Within HSE06, rhombohedral K3LiCe3S8 (R-3m) is found to have a calculated E_g of 1.91 eV.

tetragonal ScHf4 (I4/m) was studied in r²SCAN, where its calculated E_g equals 0.00 eV.

As measured, AgCd2GaS4 (Pmn21) has a band gap of 2.15 eV (300 K). wurtz-stannite AgCd2GaS4 was studied in PBE, where its calculated E_g equals 1.02 eV.

Within r2SCAN+rVV10, tetragonal Cs2CuBr7 (I4/mmm) is found to have a calculated E_g of 0.59 eV.

monoclinic Ca2PuZrN4 (P2/m) was studied in r²SCAN, where its calculated E_g equals 0.49 eV.

Within HSE06, tetragonal SrMnSn (P4/nmm) (at the lattice parameters of BaMnSn) is found to have a calculated E_g of 0.26 eV.

Within HSE06, monoclinic ThBr3Cl (C2/m) is found to have a calculated E_g of 4.22 eV.

Within HSE06, trigonal Li6TeS2 (P3_112) is found to have a calculated E_g of 3.46 eV.

In the lab, NbI5 (phase not stated) shows a band gap of 1.0 eV. triclinic NbI5 (P-1) (r2SCAN+rVV10 optimized structure) was studied in B3LYP (remark: it relaxed far from the starting structure), where its calculated E_g equals 1.68 eV.

Within HSE06, CsRb2ReO4 (I-4) is found to have a calculated E_g of 3.21 eV.

Sr4CoNbO8 (Cmmm) was studied in GW (G0W0@HSE06), where its calculated E_g equals 4.08 eV.

Within DD-r2SCANH with spin-orbit coupling, triclinic SrSi7P10 (P1) is found to have a calculated E_g of 1.43 eV.

Within HSE06, tetragonal BaNi2Si2N (I4/mmm) is found to have a calculated E_g of 0.00 eV.

Measurements on Cu3Sn (phase not stated) find a band gap of 0 eV (a metal, no gap). hexagonal Cu3Sn (P6_3/mmc) was studied in r2SCAN+rVV10, where its calculated E_g equals 0.00 eV.

trigonal MgZnSi2O6 (P3m1) (at the lattice parameters of CdZnSi2O6) was studied in PBEsol, where its calculated E_g equals 0.87 eV.

Within HSE06, Li2VPN4 (I-4) is found to have a calculated E_g of 2.94 eV.

C6H12O4 (P2/c) was studied in HSE06, where its calculated E_g equals 6.78 eV.

tetragonal Rb3WF6 (P4/mnc) was studied in HSE06, where its calculated E_g equals 2.49 eV.

Within HSE06, orthorhombic IrPd2Al4 (Cmmm) is found to have a calculated E_g of 0.00 eV.

Within HSE06, monoclinic Rb3GdF6 (C2) is found to have a calculated E_g of 7.89 eV.

Within HSE06, monoclinic GaSe2 (Pm) is found to have a calculated E_g of 0.80 eV.

As measured, Zn2SiO4 (willemite, R-3) has a band gap of 5.4 eV. Within r2SCANh, Zn2SiO4-III (Pnma) is found to have a calculated E_g of 4.36 eV.

KZrVF7 (Pnna) was studied in HSE06, where its calculated E_g equals 3.43 eV.

monoclinic CuSiF6·4H2O (P2_1/c) was studied in HSE06, where its calculated E_g equals 5.17 eV.